[PBEsol+DMFT] orthorhombic Ag6Pd2Sn3Sb (#25): Sommerfeld coefficient γ = 12.05 mJ/(mol K²)
[harmonic phonons (r2SCAN+U, with PBEsol+U's Born charges)] monoclinic SrMgCrF7 (#14): upper limit over lower limit of the lowest-frequency gap in the r2SCAN+U phonon spectrum (set to 1 without a gap) = 1.02, vibrational zero-point energy at the r2SCAN+U level = 55.6 meV/atom, vibrational entropy at 298 K (r2SCAN+U) = 226 J/(mol K), C_V at 298 K (harmonic, r²SCAN+U) = 205 J/(mol K)
[r2SCAN+rVV10, harmonic] tetragonal ThRhPd2 (#123): edge wavenumber ratio ν_high/ν_low for the first gap in the r2SCAN lattice vibration spectrum (1 in the absence of a gap) = 1, DFT-r2SCAN zero point energy = 22.0 meV/atom, DFT (r2SCAN) vibrational entropy at T = 298 K = 161.2 J/(mol K)
[r2SCAN, harmonic] orthorhombic Y3Cu5 (#63): edge wavenumber ratio ν_high/ν_low for the first gap in the r2SCAN lattice vibration spectrum (1 in the absence of a gap) = 1, DFT-r2SCAN zero point energy = 24.4 meV/atom, DFT (r2SCAN) vibrational entropy at T = 298 K = 312.0 J/(mol K)
[DFT (r2SCAN)] alpha-calcium (Ca): specific heat c at T = 300 K = 0.637 J g⁻¹ K⁻¹, electronic contribution to the heat capacity = 0.8 J/(mol K)
[DFT (r2SCAN)] rhombohedral ScAu4Al3 (#166): E above hull = 103 meV/atom, crystal binding energy relative to isolated atoms = 4.07 eV per atom, density of states at the Fermi energy = 0.39 per eV per atom, bare electronic specific heat coefficient γ = 7.28 mJ/(mol K²), density = 11.11 g/cm3, E_form (SOC) = -0.535 eV per atom
[PBEsol+DMFT] V2Ni3 (Cmcm), (001) surface, 4.1 Å film: Sommerfeld coefficient γ = 37.305 mJ/(mol K²)
[DFT (r2SCAN)] cubic ordered Sr0.5Ca0.5Rh2 (#216): E above hull = 18 meV/atom, crystal binding energy relative to isolated atoms = 4.62 eV per atom, density of states at the Fermi energy = 1.21 per eV per atom, bare electronic specific heat coefficient γ = 8.55 mJ/(mol K²), density = 8.16 g/cm3
[PBEsol+DMFT] tetragonal VZnGa2 (#119): Sommerfeld coefficient γ = 6.320 mJ/(mol K²)
[DFT (r2SCAN)] monoclinic Sr5C4S (#8): E above hull = 84 meV/atom, crystal binding energy relative to isolated atoms = 4.76 eV per atom, density of states at the Fermi energy = 0.40 per eV per atom, bare electronic specific heat coefficient γ = 9.5 mJ/(mol K²), density = 3.09 g/cm3
[DFT (r2SCAN)] tetragonal LaAg6Si2 (#123): E above hull = 41 meV/atom, crystal binding energy relative to isolated atoms = 3.62 eV per atom, density of states at the Fermi energy = 0.33 per eV per atom, bare electronic specific heat coefficient γ = 7.11 mJ/(mol K²), density = 8.29 g/cm3
[DFT (r2SCAN)] Zr2TaGe2 (P4/mbm): E above hull = 19 meV/atom, crystal binding energy relative to isolated atoms = 6.21 eV per atom, density of states at the Fermi energy = 0.35 per eV per atom, bare electronic specific heat coefficient γ = 4.20 mJ/(mol K²), density = 9.20 g/cm3, E_form (SOC) = -0.789 eV per atom
[DFT (r2SCAN)] Ba3MgIrO6 (R-3c): S_vib(50 K) = 24 J/(mol K), S_vib(100 K) = 82 J/(mol K), S_vib(200 K) = 191 J/(mol K), S_vib(298 K) = 277 J/(mol K), S_vib(600 K) = 451 J/(mol K), S_vib(1000 K) = 587 J/(mol K)
[PBEsol+DMFT] orthorhombic TaVSn (#74): Sommerfeld coefficient γ = 7.020 mJ/(mol K²)
[r2SCAN+U] Ba2NiTaO6 (Fm-3m): E above hull = 68 meV/atom, density of states at the Fermi energy = 0.17 per eV per atom, bare electronic specific heat coefficient γ = 4.1 mJ/(mol K²), density = 7.73 g/cm3, E_form (SOC) = -2.758 eV per atom
[PET-OMAD, anharmonic (SCPH), at 300 K, on a structure that the potential relaxed and DFT didn't] orthorhombic dicalcium germanide (Ca2Ge), temperature: 300: volume at 300 K from SCPH with a machine-learned potential = 27.30 A^3/atom, vibrational entropy at 300 K from SCPH with a machine-learning potential = 109.8 J/(mol K) [experiment: Ca2Ge (P63mc): volume 31.39 Å³/atom (diffraction)]
[DFT (r2SCAN)] monoclinic Pd7Cu2 (#12): E above hull = 6 meV/atom, crystal binding energy relative to isolated atoms = 4.10 eV per atom, density of states at the Fermi energy = 1.14 per eV per atom, bare electronic specific heat coefficient γ = 24.12 mJ/(mol K²), density = 11.31 g/cm3
[r2SCAN+rVV10] tetragonal silicon ditelluride (SiTe2) (#122): C_V,m at 50 K = 33.0 J/(mol K), C_V,m at 100 K = 48.3 J/(mol K), C_V,m at 200 K = 63.3 J/(mol K), C_V,m at 298 K = 69.0 J/(mol K), C_V,m at 600 K = 73.2 J/(mol K), C_V,m at 1000 K = 74.1 J/(mol K)
[DFT (r2SCAN)] monoclinic HfZr5C6 (#12): E above hull = 2 meV/atom, crystal binding energy relative to isolated atoms = 7.72 eV per atom, density of states at the Fermi energy = 0.13 per eV per atom, bare electronic specific heat coefficient γ = 3.6 mJ/(mol K²), density = 7.54 g/cm3, E_form (SOC) = -1.015 eV per atom
[DFT (r2SCAN)] monoclinic TlAg3F7 (#8): E above hull = 34 meV/atom, crystal binding energy relative to isolated atoms = 3.04 eV per atom, density of states at the Fermi energy = 0.22 per eV per atom, bare electronic specific heat coefficient γ = 5.6 mJ/(mol K²), density = 6.70 g/cm3, E_form (SOC) = -1.492 eV per atom
[DFT (r2SCAN)] scheelite-type barium tungstate (BaWO4) (#88), initialized in the C2/c phase: lowest Γ-point phonon frequency excluding acoustic modes (imaginary reported as negative) = 61.63 cm-1, mean linear expansion coefficient α at 300 K = 11.49 ppm/°C, thermodynamic Grüneisen parameter γ_th at 300 K = 1.141, molar heat capacity at constant pressure and 300 K = 117.48 J/(mol K), 298.15 K entropy = 154.02 J/(mol K) [experiment: linear thermal expansion coefficient 10.95 10⁻⁶/K (single crystal, in the basal plane, 303.15 to 1423.15 K, dilatometry), heat capacity 133.8 J/(mol K) (298 K), standard entropy 154.1 J/(mol K) (298 K)]
[DFT (r2SCAN)] tetragonal CuAuZn2 (#119): E above hull = 0.0 meV/atom, crystal binding energy relative to isolated atoms = 2.74 eV per atom, density of states at the Fermi energy = 0.22 per eV per atom, bare electronic specific heat coefficient γ = 2.04 mJ/(mol K²), density = 11.53 g/cm3, E_form (SOC) = -0.185 eV per atom
[DFT (r2SCAN)] orthorhombic ordered NiSe0.5S0.5 (#35): E above hull = 91 meV/atom, crystal binding energy relative to isolated atoms = 4.02 eV per atom, density of states at the Fermi energy = 1.01 per eV per atom, bare electronic specific heat coefficient γ = 4.78 mJ/(mol K²), density = 5.45 g/cm3
[DFT (r2SCAN)] tetragonal Sc4FeCu3 (#123): E above hull = 60 meV/atom, crystal binding energy relative to isolated atoms = 4.23 eV per atom, density of states at the Fermi energy = 0.88 per eV per atom, bare electronic specific heat coefficient γ = 16.56 mJ/(mol K²), density = 5.26 g/cm3